Calculated properties

Crystal & Space group & experimental value & Functional & Result \\
\hline
hexagonal Ti2Ga & P63/mmc & - & r2SCAN & lowest zone-center optical phonon frequency (negative if imaginary) 118.4 cm⁻¹; α_V/3 (300 K) 9.238 ×10⁻⁶ K⁻¹; overall Grueneisen parameter (T = 300 K) 1.451; heat capacity at constant pressure (300 K) 72.09 J/(mol K); 298.15 K entropy 88.35 J/(mol K) \\
tolovkite (IrSbS) & - & - & PET-OMAD-S (machine-learned potential) & lowest zone-center optical phonon frequency (negative if imaginary) 97.22 cm⁻¹; α_V/3 (300 K) 6.505 ×10⁻⁶ K⁻¹; overall Grueneisen parameter (T = 300 K) 1.411; heat capacity at constant pressure (300 K) 68.49 J/(mol K); 298.15 K entropy 85.71 J/(mol K) \\
Cu2MgSiS4 & I-42m & - & PBEsol & lowest zone-center optical phonon frequency (negative if imaginary) 83.21 cm⁻¹; average high-frequency dielectric constant 6.850; α_V/3 (300 K) 6.417 ×10⁻⁶ K⁻¹; overall Grueneisen parameter (T = 300 K) 0.818; heat capacity at constant pressure (300 K) 174.56 J/(mol K); 298.15 K entropy 219.92 J/(mol K) \\
cubic NbCoSi & F-43m & - & PBEsol & lowest zone-center optical phonon frequency (negative if imaginary) 292.8 cm⁻¹; α_V/3 (300 K) 5.736 ×10⁻⁶ K⁻¹; overall Grueneisen parameter (T = 300 K) 1.453; heat capacity at constant pressure (300 K) 65.25 J/(mol K); 298.15 K entropy 65.64 J/(mol K); birefringence (n_e − n_o) 0.000 \\
cubic MgZrIrAl & F-43m & - & PET-OMAD-S (machine-learned potential) & lowest zone-center optical phonon frequency (negative if imaginary) 137.6 cm⁻¹; α_V/3 (300 K) 9.968 ×10⁻⁶ K⁻¹; overall Grueneisen parameter (T = 300 K) 1.813; heat capacity at constant pressure (300 K) 92.48 J/(mol K); 298.15 K entropy 121.80 J/(mol K) \\
AuCu3-type YTl3 & Pm-3m & - & r2SCAN & lowest zone-center optical phonon frequency (negative if imaginary) 58.11 cm⁻¹; α_V/3 (300 K) 20.99 ×10⁻⁶ K⁻¹; overall Grueneisen parameter (T = 300 K) 2.191; heat capacity at constant pressure (300 K) 104.12 J/(mol K); 298.15 K entropy 215.24 J/(mol K) \\
rhombohedral InAlO3 & R3c & - & PET-OMAD-S (machine-learned potential) & lowest zone-center optical phonon frequency (negative if imaginary) 140.1 cm⁻¹; α_V/3 (300 K) 5.443 ×10⁻⁶ K⁻¹; overall Grueneisen parameter (T = 300 K) 0.912; heat capacity at constant pressure (300 K) 92.50 J/(mol K); 298.15 K entropy 81.50 J/(mol K) \\
tetragonal BeCdGe2P4 & I-4 & - & PET-OMAD-S (machine-learned potential) & lowest zone-center optical phonon frequency (negative if imaginary) 88.53 cm⁻¹; α_V/3 (300 K) 4.737 ×10⁻⁶ K⁻¹; overall Grueneisen parameter (T = 300 K) 0.627; heat capacity at constant pressure (300 K) 170.16 J/(mol K); 298.15 K entropy 201.44 J/(mol K) \\
MoNiSi2 & P4/nmm & - & PET-OMAD-S (machine-learned potential) & lowest zone-center optical phonon frequency (negative if imaginary) 143.9 cm⁻¹; α_V/3 (300 K) 8.253 ×10⁻⁶ K⁻¹; overall Grueneisen parameter (T = 300 K) 1.767; heat capacity at constant pressure (300 K) 86.24 J/(mol K); 298.15 K entropy 88.08 J/(mol K) \\
trigonal GaAlSb2 & P3m1 & - & PBEsol & lowest zone-center optical phonon frequency (negative if imaginary) 40.68 cm⁻¹; α_V/3 (300 K) 4.727 ×10⁻⁶ K⁻¹; basal-plane linear expansion coefficient α_⊥ at 300 K 4.640 ×10⁻⁶ K⁻¹; c-axis coefficient of thermal expansion (CTE) at 300 K 4.901 ×10⁻⁶ K⁻¹; overall Grueneisen parameter (T = 300 K) 0.559; heat capacity at constant pressure (300 K) 93.36 J/(mol K) \\
orthorhombic Ga3AlP2As2 & Cmm2 & - & r2SCAN & lowest zone-center optical phonon frequency (negative if imaginary) 94.03 cm⁻¹; α_V/3 (300 K) 4.841 ×10⁻⁶ K⁻¹; overall Grueneisen parameter (T = 300 K) 0.689; heat capacity at constant pressure (300 K) 177.76 J/(mol K); 298.15 K entropy 220.32 J/(mol K) \\
orthorhombic RuAl2 & Pnma & RuAl2 (orthorhombic TiSi2 type, Fddd): heat capacity = 62.01 J/(mol K) (ceramic, 300 K, laser flash) & PET-OMAD-S (machine-learned potential) & lowest zone-center optical phonon frequency (negative if imaginary) 97.13 cm⁻¹; α_V/3 (300 K) 9.062 ×10⁻⁶ K⁻¹; overall Grueneisen parameter (T = 300 K) 1.700; heat capacity at constant pressure (300 K) 66.03 J/(mol K); 298.15 K entropy 69.24 J/(mol K) \\